Calculated properties

compound	symmetry	system	observed	theory	volume [Å³ per atom]
CaCuGe	P4/nmm, #129	-	CaCuGe (Pna21): volume = 19.46 Å³/atom (diffraction)	HSE06	20.3
Br₂Cl₄InLiNa₂	P1, #1	-	-	PBEsol	26.4
B3 magnesium telluride	-	under biaxial strain of +2.4% in the (001) plane	unstrained MgTe (P63mc): volume = 33.00 Å³/atom (diffraction)	LDA	32.6
Rh₄Si₂Zn	C2/m, #12	-	-	r²SCAN	13.8